- L10 NiPt (P4/mmm, #123): r2SCAN meta-GGA max. atomic moment 0.98 μB, net magnetization 0.57 T, abs((N_↑ − N_↓)/(N_↑ + N_↓)) at E_F 61 %, ferromagnetic stabilization energy relative to the lowest competing magnetic order 36 meV per magnetic atom [experiment: Ni0.5Pt0.5 (alloy, Fm-3m): ordered moment 0.28 μB (for Ni, magnetic diffuse neutron scattering); NiPt (disordered, Fm-3m): saturation moment per atom 0.25 μB (disordered, vibrating sample magnetometer)]
- tetragonal CsMg2Zn2As3 (P-4m2, #115): r2SCAN meta-GGA unit cell dimension a 4.305 angstrom, lattice parameter c 10.77 angstrom
- Cs3AsO4 (Pnma): r2SCAN meta-GGA E_above_hull 0.0 meV atom⁻¹, cohesive energy E_c 3.89 eV/atom, density 4.74 g/cm3
- L10 FeNi (P4/mmm), +2.4% uniaxial strain along [001]: HSE06 hybrid DFT DOS within ~0.2 eV of E_F 0.381 states/eV per atom, degree of spin polarisation around E_F -49.32 %, highest spin magnetic moment among all atomic sites 3.036 μB [experiment: unstrained Fe0.5Ni0.5 (alloy, Fm-3m): ordered moment 2.54 μB (single crystal, for Fe, 300 K, disordered, neutron scattering)]
- orthorhombic HfWTi2Si4 (Pmm2, #25): MS-PBEl DOS within ~0.2 eV of E_F 0.513 states/eV per atom
- B-ditantalum pentoxide (C2/c, #15), Ta_{i} defect, in the growth that favours it most: r²SCAN with HSE06 band edges (remark: further charges may be stable) defect formation enthalpy with the Fermi energy at midgap -4.91 eV
- rhombohedral GeVO2 (R-3m, #166), (10-11) surface plane, terminated by a half-occupied layer of Ge, with O beneath: r2SCAN meta-GGA V magnetic moment (topmost sites, within atomic spheres) 1.15 μB
- tetragonal HfZr2Al (P4/mmm, #123): HSE06 hybrid DFT (remark: without LO-TO splitting) top zone-centre optical mode 241 1/cm
- rhombohedral SrIr6In12 (R-3m, #166): r2SCAN meta-GGA unscreened Drude plasma frequency ħω_p 3.38 eV, lowest bare plasma energy over all polarisations 3.20 eV, lowest plasmon frequency 12.96 eV, absorptance averaged over the solar spectrum in the opaque limit 44 %, VLT (10 nm film) 28 %, width of the hyperbolic frequency range 0.00 eV
- Ca2Ag3AsO6 (C2/m), electrons: r²SCAN + SOC 600 K Seebeck coefficient when doped to 1e+18 carriers per cubic centimeter -504 μV K⁻¹, 600 K Seebeck coefficient when doped to 1e+19 carriers per cubic centimeter -308 μV K⁻¹, 600 K Seebeck coefficient when doped to 1e+20 carriers per cubic centimeter -132 μV K⁻¹
- C16H12FIO2S (P-1): r²SCAN+rVV10 electron effective mass m* 9.90 m_e
- Zr6FeNi (Amm2): r2SCAN meta-GGA compression modulus 100 GPa